Computed values

Q: What does rev-vdW-DF2 give for IrI4F2 in C2/m (no spin)?
A: The calculated band gap is 0.0 eV.

Q: What does PBE0@PBE give for Li2AgBr3 in C2/m?
A: The calculated band gap is 4.7 eV.

Task: estimate the r2SCAN+rVV10 result for CoAlSb2Se6 in Pmn21.
Answer: calculated band gap 0.9 eV

Measurements on Ba2P2S6 (P21/c) find a band gap of 4.3 eV (powder, 295 K, UV-vis diffuse reflectance).
Q: What does r2SCAN+rVV10 give for Ba$_2$P$_2$S$_6$ in P2$_1$/c?
A: The calculated band gap is 3.5 eV.

Q: What does PBE+D3(BJ) give for the ordered In$_{0.2}$Ga$_{0.4}$Al$_{0.4}$As(010) surface in Cm (8.2 Å thick layer)?
A: The calculated band gap is 1.1 eV.

In experiments on Cd0.5Zn0.5S0.5Se0.5 (wurtzite, P63mc), the band gap is 2.45 eV (film, 300 K, optical transmission).
Task: estimate the PBE0 result for CdZnSSe in P3m1.
Answer: calculated band gap 2.5 eV

Task: estimate the DFT-PBEsol result for ordered Mo$_{0.5}$W$_{0.5}$Al$_3$ in P4/mmm.
Answer: calculated band gap 0.0 eV

Experiment gives Mg0.25Zn0.75Te (alloy, F-43m) a band gap of 2.4 eV (UV-vis-NIR transmittance).
Q: What does hybrid DFT (HSE06) give for ordered Mg$_{0.25}$Zn$_{0.75}$Te in P$\bar{4}$3m?
A: The calculated band gap is 2.4 eV.

Q: What does r2SCAN0 give for Li$_2$SiF$_6$ in P312?
A: The calculated band gap is 12.5 eV.

Measurements on AgI (F-43m) find a band gap of 2.8 eV (zincblende).
Task: estimate the hybrid DFT (HSE06) result for γ-AgI.
Answer: calculated band gap 2.5 eV

As measured, unstrained NiScSb (F-43m) has a band gap of 0.38 eV (Arrhenius fit of resistivity).
Task: estimate the DFT (LDA) result for half-Heusler NiScSb ([001] axis strained uniaxially by +2.4%).
Answer: calculated band gap 0.3 eV

Experiment gives VYO4 (I41/amd) an optical gap of 4.0 eV (approximate absorption edge).
Task: estimate the hybrid DFT (HSE06) result for zircon-type VYO$_4$.
Answer: calculated band gap 4.5 eV

Q: What does hybrid DFT (HSE06) give for YF$_3$ in P$\bar{3}$m1?
A: The calculated band gap is 9.8 eV.

In the lab, unstrained AlSb (F-43m) shows a band gap of 1.63 eV (300 K, bulk).
Task: estimate the GW (G0W0@LDA) result for AlSb in F-43m (+1.5% biaxial strain in the (001) plane).
Answer: calculated band gap 1.4 eV

Task: estimate the DFT (r2SCAN) result for NiPtMnFe$_3$ in P4mm (under biaxial strain of -2.25% in the (001) plane).
Answer: calculated band gap 0.0 eV

Task: estimate the DFT-PBE result for CoFeHf$_2$As$_2$ in I$\bar{4}$2d.
Answer: calculated band gap 0.0 eV

Task: estimate the RPBE result for Sn$_3$ZrC$_4$ in P$\bar{4}$3m ([001] axis strained uniaxially by +1.5%).
Answer: calculated band gap 1.7 eV

Measurements on BP (adamantine, F-43m) find a band gap of 2.0 eV (300 K).
Q: What does hybrid DFT (HSE06) give for wurtzite BP in P6$_3$mc?
A: The calculated band gap is 1.8 eV.

Task: estimate the r2SCANh result for GaNa$_3$GeO$_5$ in P2$_1$2$_1$2$_1$.
Answer: calculated band gap 4.2 eV

Q: What does hybrid DFT (HSE06) give for Ca$_3$AsCl$_3$ in I4$_1$32?
A: The calculated band gap is 2.7 eV.

Q: What does DFT (r2SCAN) give for PtIr$_4$Fe$_2$Zr in I4/mmm?
A: The calculated band gap is 0.0 eV.

Task: estimate the DFT-PBE result for Al$_2$Pt$_3$Sr in P6/mmm.
Answer: calculated band gap 0.0 eV

In experiments on NaF (Fm-3m), the band gap is 11.5 eV (approximate value).
Q: What does HSE06@PBE give for B1 NaF?
A: The calculated band gap is 8.4 eV.

Q: What does DD-RSH-CAM give for LiAlH4 in P3121?
A: The calculated band gap is 8.6 eV.

When unstrained Ni3CdC (cubic anti-perovskite, Pm-3m) is measured, the band gap is 0 eV (a metal, no gap).
Task: estimate the DFT-PBE result for antiperovskite Ni3CdC in Pm-3m (on the lattice of Ni3CdN).
Answer: calculated band gap 0.0 eV

Measurements on unstrained TiOs (B2, Pm-3m) find a band gap of 0 eV (a metal, no gap).
Task: estimate the PBEsol+SOC result for B2 TiOs in Pm-3m (on the lattice of TiMo).
Answer: calculated band gap 0.0 eV

Q: What does DD-r2SCANH with spin-orbit coupling give for BeBa$_4$O$_3$Te$_2$ in P6$_3$/mmc?
A: The calculated band gap is 3.8 eV.

Experimentally, NbC (Fm-3m) has a band gap of 0 eV (a metal, no gap).
Q: What does DFT (r2SCAN) give for rock-salt NbC in Fm-3m (no spin)?
A: The calculated band gap is 0.0 eV.

Task: estimate the DFT (r2SCAN) result for inverse spinel SnZn$_2$O$_4$ in Imma.
Answer: calculated band gap 1.6 eV

In the lab, unstrained GaY3O6 (Cmc21) shows a band gap of 5.49 eV (powder, UV-visible absorption).
Q: What does PBE0@PBE give for GaY$_3$O$_6$ in Cmc2$_1$ ([001] axis strained uniaxially by +0.5%)?
A: The calculated band gap is 6.3 eV.

Task: estimate the hybrid DFT (HSE06) result for Cu$_3$BSe$_3$ in R3c.
Answer: calculated band gap 1.1 eV

Experiment gives Ba0.5Sr0.5Nb2O6 (alloy, P4bm) an optical gap of 3.4 eV (indirect, with tail to 2.6 eV, photoelectrolysis quantum efficiency).
Task: estimate the PBE0@PBE result for ordered Ba$_{0.5}$Sr$_{0.5}$Nb$_2$O$_6$ in P2/m.
Answer: calculated band gap 6.3 eV